Computed values

According to HSE, Hg2GeSe4 (space group Pc) has a calculated minimum direct band gap of 1.24 eV. In the lab, Hg2GeSe4 (I-4) shows an optical gap of 1.17 eV (at an unstated temperature, by diffuse reflectance).
According to GGA-PBEsol, rock-salt ScS (space group Fm-3m) (+0.8% uniaxial strain along [001]) has a bulk resistivity at room temperature of 29 uOhm cm. As measured, unstrained ScS (Fm-3m) has a resistivity of 20 μΩ cm (300 K).
According to GGA-PBEsol, CdBeSSe (space group P3m1) has a lowest q = 0 optical phonon frequency ν_opt (minus sign if imaginary) of 61.94 cm^-1, a direction-averaged optical dielectric constant of 6.240, an orientation-averaged phonon thermal conductivity at room temperature of 12.83 W/(m·K), a κL perpendicular to c at room temperature of 14.03 W/(m·K), a lattice thermal conductivity parallel to c (300 K) of 10.44 W/(m·K) and a κl,avg (300 K, no isotope scattering) of 13.57 W/(m·K).
According to r²SCAN, Nb2VRe (space group Fm-3m) has a magnetic moment of 0.1 Bohr magnetons per atom.
According to r²SCAN, K3 Ni4 O8 Rb1 (space group Cmm2) has a density of 4.13 g/cc, an energy relative to competing phases of 153 meV per atom and a crystal binding energy relative to isolated atoms of 3.98 eV/atom.
At the GGA-PBE level, tungsten thiotetrabromide (WSBr4) (space group P-1) shows a volume per atom of 43 Å³/atom. Measurements on WSBr4 (P21/c) find a volume of 29.21 Å³/atom (diffraction).
At the r2SCAN+rVV10 level, cristobalite-type BAsO4 (space group I-4) shows an elastic stiffness constant C33 of 123.2 GPa, an elastic stiffness constant C44 of 57.08 GPa, an isotropic Poisson ratio (VRH) of 0.196, a longitudinal wave velocity of the polycrystalline aggregate of 5.700 km s⁻¹, a polycrystalline transverse sound velocity of 3.504 km s⁻¹ and a Debye temperature from elastic wave velocities of 514.0 K.
According to GGA-PBE, Na9(N3)I8 (space group P-31m) has a calculated energy gap of 3.5 eV.
At the GGA-PBE level, C1 Ta1 Ti1 (space group R3m) shows a DOS within ~0.2 eV of EF of 0.684 states/eV per atom and an avg. Fermi velocity vF of 3.556 10⁵ m/s.
According to r2SCAN+D4, yttrium oxybromide (YOBr) (space group R-3m) (temperature: 300) has a r2SCAN-BTE phonon thermal conductivity at room temperature, maximised over all directions of 15.21 W/(m·K), a direction-averaged phonon thermal conductivity of the isotopically pure crystal at room temperature from the Boltzmann transport equation with r2SCAN of 10.66 W/(m·K), a r2SCAN BTE 4ph share of heat-carrying phonon scattering at room temperature of 5 % and a cutoff MFP giving half of the total lattice thermal conductivity at room temperature by the BTE with the r2SCAN meta-GGA of 60.6 nm.
According to PET-OMAD-S (machine-learned potential), Mo2 Nb1 W1 (space group Cmmm) has a volume per atom of 16 Å³/atom.
At the r²SCAN level, GdPd7B2 (space group Fm-3m) shows a density of 10.29 g/cc, an energy relative to competing phases of 160 meV per atom, a crystal binding energy relative to isolated atoms of 4.86 eV/atom and a DOS at EF of 0.73 per eV per atom.
According to GGA-PBEsol, hexagonal close-packed zirconium has a volume per atom of 22 Å³/atom. Experiment gives Zr (P63/mmc) a volume of 23.28 Å³/atom (diffraction).
According to r²SCAN, RuIrO4 (space group Cmmm) has a volume per atom of 11 Å³/atom.
At the GGA-PBEsol level, wurtzite boron phosphide (+1% uniaxial strain parallel to [0001]) shows an elastic stiffness constant C33 of 442.1 GPa, an elastic stiffness constant C44 of 132.5 GPa, a total energy per atom referenced to zero strain of 1.607 meV per atom, a uniaxial normal stress (compression negative) of 4.481 GPa, an isotropic Poisson ratio (VRH) of 0.128 and a longitudinal wave velocity of the polycrystalline aggregate of 11.29 km s⁻¹. Experiment gives unstrained BP (F-43m) a Poisson's ratio of 0.19.
At the r2SCAN+rVV10 level, Ag3 Na2 S3 Tl1 (space group P21/m) shows a magnetic moment of 0.0 Bohr magnetons per atom.
At the GGA-PBEsol level, ScNiAs (space group F-43m) shows a volume per atom of 16 Å³/atom.
At the GW (G₀W₀@PBE) level, cubic boron arsenide (space group F-43m) (at 5 GPa) shows a calculated energy gap of 1.7 eV. Experimentally, BAs (zincblende, F-43m) at ambient pressure has a band gap of 1.82 eV.
At the PBE+D3(BJ) level, a sheet of MoSeS (space group P-3m1) (1 layer) shows a cleavage energy of 0.5 J/m2.
At the r²SCAN level, B2 Gd1 Ni2 (space group I4/mmm) shows a shear modulus μ of 86.9 GPa and a Young's modulus E of 215 GPa.
According to r2SCAN+U, Fe3 Li2 O5 (space group C2/m) has a formation energy per atom of -1.8 eV/atom.
At the r²SCAN level, Be2 K1 N2 Na1 (space group Aea2) shows a volume per atom of 13 Å³/atom.
According to GGA-PBE, Ni1 S3 (space group P21) has a density of 2.69 g/cc, an energy relative to competing phases of 32 meV per atom and a crystal binding energy relative to isolated atoms of 3.68 eV/atom.
According to r²SCAN, F6 Ho1 Na1 Rb2 (space group I4/m) has a density of 4.61 g/cc and an energy relative to competing phases of -18 meV per atom.
At the r²SCAN level, γ-Ag10Te4Br3 shows a density of 7.19 g/cc, an energy relative to competing phases of -3 meV per atom and a crystal binding energy relative to isolated atoms of 2.69 eV/atom.
At the GGA-PBEsol level, rock-salt NaCl (space group Fm-3m) shows a lattice constant a of 5.608 Å, a density of 2.200 g/cc, an average nearest-neighbor distance ⟨dNN⟩ of 2.804 Å and an average distance between Na and its 6 nearest neighbours of 2.804 Å. In the lab, NaCl (Fm-3m) shows a = 5.63 Å (NaCl type, 298 K) and a density of 2.16 g/cm³ (face-centred cubic).
According to r²SCAN, Hf1 N2 Sc1 (space group P4/mmm) has a magnetic moment of 0.0 Bohr magnetons per atom.
At the rev-vdW-DF2 level, Bi2 Te1 Th1 (space group Cmcm) shows a volume per atom of 33 Å³/atom.
At the r²SCAN level, Tl2TeCl4 (space group I4/mmm) shows a density of 4.96 g/cc, an energy relative to competing phases of 47 meV per atom and a crystal binding energy relative to isolated atoms of 2.58 eV/atom.
According to r²SCAN, AuCu3-type YIn3 (space group Pm-3m) (at 2 GPa) has a volume per atom of 24 Å³/atom. In the lab, YIn3 (Pm-3m) at ambient pressure shows a volume of 24.33 Å³/atom (diffraction).
According to r²SCAN, F8 Pb1 Pt1 (space group P1) has a magnetic moment of 0.0 Bohr magnetons per atom.
According to GGA-PBEsol, B4 Fe3 Ni1 (space group Cm) has a magnetic moment of 0.2 Bohr magnetons per atom.